Computed values

Task: estimate the r2SCAN+rVV10 result for V₂MoO₈(010) (Cmm2) covered by InP(111)B (F4̄3m).
Answer: work of separation 0.791 J/m² and shortest distance across 2.09 Å

Q: What does r2SCAN meta-GGA give for Ho3GaS6 (Cmc21)?
A: The isochoric specific heat at 298 K is 0.301 J/(g K).

Task: estimate the r2SCAN meta-GGA result for Mg3RhBi (Pm).
Answer: electrons per atom (filled shells, Rh 4d) 8.9, band centre from the Fermi level (filled shells, Rh 4d) -2.14 eV, electrons per atom (filled shells, Bi 6s) 1.9, band centre from the Fermi level (filled shells, Bi 6s) -11.31 eV, electrons per atom (filled shells, Bi 6p) 4.2 and band centre from the Fermi level (filled shells, Bi 6p) -3.11 eV

Q: What does r2SCAN+rVV10 give for Cl10 Pt1 Sc6 (P1̄) (spin-restricted)?
A: The density is 3.43 g/cm³ and the cohesive energy is 4.78 eV/atom.

Task: estimate the r2SCAN meta-GGA result for Ni9 Sc1 Zr2 (R3̄m).
Answer: states at the Fermi level 0.86 per eV per atom

Task: estimate the HSE06 hybrid DFT result for Al3 Ga2 In1 N6 (P1).
Answer: calculated band gap 3.4 eV

Task: estimate the r2SCAN+U result for NiSb2F8 (C2/c).
Answer: electron mass (at 9° from a) 14 m_e, electron mass (at 9° from the normal to the ab plane) 20 m_e and electron mass (along b) 39 m_e

Q: What does GGA-PBEsol give for delafossite CuAlO2 (R-3m) (-2% uniaxial strain along [0001]) (remark: doubtful)?
A: The hole mass (harmonic mean over directions) is 2.824 m_e.
Experimentally, unstrained CuAlO2 (delafossite 3R, R-3m) has a hole mass of 0.6 m_e (single crystal, in the basal plane, 300 K, ARPES).

Task: estimate the r2SCAN meta-GGA result for SiO₂ with a Hf₃Ti overlayer (remark: a learned potential made the glass).
Answer: effective work function 3.624 eV, work function of the parted electrode 3.502 eV and unrelaxed work of separation 3.162 J/m²

Q: What does HSE06 hybrid DFT give for Hf2 Si1 (I4/mcm) (+1.2% biaxial strain parallel to (001))?
A: The calculated band gap is 0.0 eV.

Q: What does DFT-LDA give for Al substituting for Ge (9-fold site) in Ca5Ge3 (I4/mcm) (1 in 12) (remark: doubtful: it includes the strain energy of another functional's geometry)?
A: The substitution energy is 1.5 eV.

Q: What does r2SCAN+U give for MnTeO3 (Pnma)?
A: The volume is 13 Å³/atom.

Q: What does r2SCAN meta-GGA give for Cd1 Gd4 Pd1 (F4̄3m)?
A: The net moment is 0.0 μB/atom.

Task: estimate the MS-PBEl result for Ba1 Bi1 O6 Sb1 Sr1 (F4̄3m).
Answer: volume 16 Å³/atom

Task: estimate the r2SCAN+U result for A-site-ordered perovskite SrCu₃Fe₄O₁₂.
Answer: electrons per atom (filled shells, Cu 3d) 9.0, band centre from the Fermi level (filled shells, Cu 3d) -3.12 eV, electrons per atom (filled shells, Fe 3d) 5.6, band centre from the Fermi level (filled shells, Fe 3d) -6.05 eV, electrons per atom (filled shells, O 2p) 5.1 and band centre from the Fermi level (filled shells, O 2p) -3.21 eV

Task: estimate the MS1 result for Al1 In1 La2 Pd4 (P3̄m1) (remark: doubtful: it includes the strain energy of another functional's geometry).
Answer: energy of formation -0.9 eV/atom

Q: What does r2SCAN meta-GGA give for Bi1 Mn1 Pt5 (P4/mmm)?
A: The site moments (Mn) is 4.12 μB.

Task: estimate the r2SCAN+rVV10 with HSE06 band edges result for the Cu_Bi defect in Bi1 Cu1 O2 (P2₁/m) (remark: further charges may be stable).
Answer: unpaired electrons (charge 0) 0.00, unpaired electrons (charge -1) 1 and unpaired electrons (charge -2) 0.00

Q: What does r2SCAN meta-GGA give for Al2 Sr8 Zn1 (C2/m)?
A: The volume is 40 Å³/atom.

Task: estimate the a dielectric-dependent hybrid + SOC result for SrZrO₃/BaTiO₃, strained to SrZrO₃ (001).
Answer: hole barrier from the first layer into the second -0.964 eV, calculated first layer's gap 5.93 eV and calculated second layer's gap 3.01 eV

Q: What does r2SCAN meta-GGA give for Si2 Sr1 Zn1 (Cmcm)?
A: The unscreened plasma energy of free electrons is 4.71 eV, the least unscreened plasma energy over polarisations is 2.08 eV, the lowest plasmon is 13.71 eV, the sunlight absorbed by an opaque piece is 44 %, the daylight through a 10 nm film is 33 % and the width of hyperbolic range is 0.67 eV.

Task: estimate the the Boltzmann equation for a metal (r2SCAN, scaled by Ziman's formula, with PBEsol's spin-orbit correction) result for Au2 Cs1 In3 (P3̄m1) (spin-orbit: if heavy).
Answer: phonon-limited resistivity at 77 K by Ziman's formula in r2SCAN, with any correction for spin-orbit coupling 8.05 μΩ cm

Q: What does r2SCAN meta-GGA give for ThFe5 (P6/mmm)?
A: The states at the Fermi level per eV per atom of its element (Th 6d) is 0.42, the states at the Fermi level per eV per atom of its element (Th 5f) is 0.18 and the states at the Fermi level per eV per atom of its element (Fe 3d) is 0.54.

Q: What does r2SCAN meta-GGA give for LaNbSn (P4/nmm)?
A: The interband ε2 (3 eV) is 14 and the interband ε2 (5 eV) is 7.9.

Q: What does r2SCAN meta-GGA give for Ga1 Hf4 N2 Sn1 (P6̄m2)?
A: The bulk modulus is 166 GPa.

Q: What does r2SCAN+SOC give for the Be2 Hf1(112̄0) surface (P6/mmm) (7.5 Å thin film)?
A: The work function is 4.4 eV.

Task: estimate the GGA-PBEsol result for Cu1 N2 Ti3 (P6₃/mmc) (remark: without LO-TO splitting).
Answer: top optical phonon 591 cm-1

Task: estimate the r2SCAN meta-GGA result for SrAu5Si2 (Immm).
Answer: states at Fermi level with spin-orbit coupling 0.29 per eV per atom

Q: What does r2SCAN meta-GGA give for Nb1 O1 Sc1 Zr2 (P4/mmm)?
A: The quadrupole coupling size (Zr) is 10.4 MHz, the highest NQR line (Zr) is 3.11 MHz, the field gradient Vzz (Nb) is 2.24 ×10²¹ V/m², the field gradient's asymmetry (Nb) is 0.00, the quadrupole coupling size (Nb) is 17.4 MHz and the highest NQR line (Nb) is 2.89 MHz.

Q: What does HSE12 give for Sr5Al (R32) (on the lattice of Sr5Mg)?
A: The calculated band gap is 0.0 eV.

Task: estimate the r2SCAN meta-GGA result for Li1 P1 (P2₁2₁2₁).
Answer: electron mass (along a) 0.51 m_e, electron mass (along b) 0.72 m_e and electron mass (along c) 1.2 m_e

Q: What does r2SCAN with HSE06 band edges give for Al on Zr's site in ZrSi2O6 (C2/c)?
A: The emission width at 300 K (electron capture at charge 0) is 0.86 eV.